First-principles data

Compound, Symmetry, Case, measured, Method, Remark, Result
double perovskite tricalcium tungstate, -, -, "band gap 3.6 eV (powder, diffuse reflectance)", DFT (r2SCAN), -, computed energy gap 3.63 eV
MnW7P16O56, "P-1, #2", -, -, hybrid DFT (HSE06), -, mean atomic volume 13.4 Å³/atom
monoclinic hafnium dioxide, "P2_1/c, #14", Ba_{Hf}-Sn_{Hf} associate, -, PBE0, -, Eb for Ba_{Hf}[−] + Sn_{Hf}[0] → (Ba_{Hf}–Sn_{Hf})[−] (isolated defects minus complex) 0.56 eV; Eb for Ba_{Hf}[2−] + Sn_{Hf}[0] → (Ba_{Hf}–Sn_{Hf})[2−] (isolated defects minus complex) 0.35 eV
GaY4SbN, "Cmcm, #63", -, -, DFT (r2SCAN), -, total spin magnetic moment with spin-orbit coupling 0.52 μB per formula unit
Li7W5O16, P1, -, -, r²SCAN+U, -, ρ 6.56 g cm⁻³; decomposition energy ΔEd (compound minus competing phases) 88 meV/atom
alpha-lead difluoride, -, p-type carriers, -, HSE06+SOC, -, "S (600 K, doping 1e+18 cm⁻³) 742 uV/K; S (600 K, doping 1e+19 cm⁻³) 544 uV/K; S (600 K, doping 1e+20 cm⁻³) 349 uV/K; S (600 K, doping 1e+21 cm⁻³) 174 uV/K"
interface between NbRh3 and AlGaN2(000-1), -, -, -, DFT (r2SCAN), -, interface energy 2.23 J/m²
C14H16CdN2O6, P21/c, -, -, r²SCAN+rVV10, -, CBM effective mass 17.00 mₑ
Ti2Mo4Sn3C3, C2/c, -, -, DFT (r2SCAN), -, mean atomic volume 14.8 Å³/atom
Sn2ZrSSe5, "P3m1, #156", -, -, r²SCAN+rVV10, without LO-TO splitting, top zone-centre optical mode 308 cm⁻¹
NpAl3, Pm-3m, -, "ordered moment 1.2 μB (AuCu3 type, for Np, neutron diffraction or Mössbauer)", LDA+SOC, not the ground state, DOS within ~0.2 eV of EF 1.450 states/eV per atom; maximum spin magnetic moment on a single atom 2.864 μ_B; highest atom-resolved orbital moment mL in absolute value 2.974 μ_B
Bi3SbO8, "P-1, #2", -, -, HSE06+BSE, -, electron–hole binding energy of the lowest direct excitonic state 0.526 eV; photon energy of the first optically allowed exciton resonance 2.591 eV